Computed values

Crystal; Symmetry; Case; Method; Remark; Result; measured
hexagonal Ta2N; P-31m; +1.5% biaxial strain in the (0001) plane; PET-OMat-S (machine-learned potential); -; volume 13.7 Å³ per atom; -
tetragonal NiIr3; I4/mmm; -; r2SCAN+rVV10; -; volume 13.3 Å³ per atom; -
ζ-Pu3Ga; -; -; r²SCAN; -; "sizes of spin moments (with spin-orbit coupling, Pu) 5.18 μB; sizes of spin moments (with spin-orbit coupling, Ga) 0.23 μB; net spin moment (with spin-orbit coupling) 16.92 μB per formula unit"; -
monoclinic Cu2ZnGeTe3S; Cm; -; HSE06 + spin-orbit coupling; -; "undoped Seebeck coefficient (300 K) -101 μV/K; undoped Seebeck coefficient (600 K) -82 μV/K; undoped Seebeck coefficient (900 K) -67 μV/K"; -
alpha-Ti; -; +1.2% biaxial strain in the (10-10) plane; EAM (force field); -; lowest optical phonon at the zone centre (negative if imaginary) 138.4 cm⁻¹; -
monoclinic Cu2Ga2STe3; C2; +3.6% shear strain between [100] and [010]; PBEsol; -; lowest optical phonon at the zone centre (negative if imaginary) 59.51 cm⁻¹; -
tetragonal Ag4Al; I4/m; -; r²SCAN; -; mean interband ε2 from 800 to 2500 nm 21; -
triclinic C22H40N2O4; P-1; -; r2SCAN+rVV10; -; "energy above hull 91 meV/atom; cohesive energy 4.44 eV/atom; density 1.21 g/cm³"; -
trigonal Ca3Ni2Cu2As4; P-3m1; -; r²SCAN; -; "nearest neighbours (Ni–As) 2.27 Å; nearest neighbours (Cu–As) 2.33 Å; nearest neighbours (Ca–As) 2.97 Å"; -
orthorhombic YWN2; Pnma; (112) surface plane, outermost layer N, subsurface N and YW; r²SCAN; -; outer atoms move out from slab middle (N) -0.25 Å; -
tetragonal Ta5Mo4Fe; P4/mmm; -; r2SCAN, from the optical spectrum; -; plasma energy of the free electrons 5.50 eV; -
melt-quenched amorphous Hf33.33O66.67; -; Fe_i center, mean over sites; HSE06; "this method missed its lab check; a learned potential made the glass"; "vertical level above valence band (charge +4 to +3) 1.80 eV; vertical level below conduction band (charge +4 to +3) 3.83 eV; vertical level above valence band (charge +3 to +2) 3.19 eV; vertical level below conduction band (charge +3 to +2) 2.46 eV; vertical level above valence band (charge +2 to +3) 0.72 eV; vertical level below conduction band (charge +2 to +3) 4.93 eV"; -
MnNi12Ge3; P4/mmm; -; r²SCAN; -; site moments (Mn) 3.60 μB; -
Co3PtNi2; P3m1; -; PET-OMat-S (machine-learned potential); -; volume 11.9 Å³ per atom; -
orthorhombic HfFe6Ga6; Immm; -; r²SCAN; -; "field gradient Vzz (Hf) -7.97 ×10²¹ V/m²; field gradient's asymmetry (Hf) 0.38; quadrupole coupling size (Hf) 650 MHz; highest NQR line (Hf) 137 MHz"; -
monoclinic KCu3S2; C2/m; on the r2SCAN structure; an optimally tuned hybrid with spin-orbit coupling; -; computed least direct gap 1.84 eV; band gap = 1.46 eV (powder, UV-vis absorption)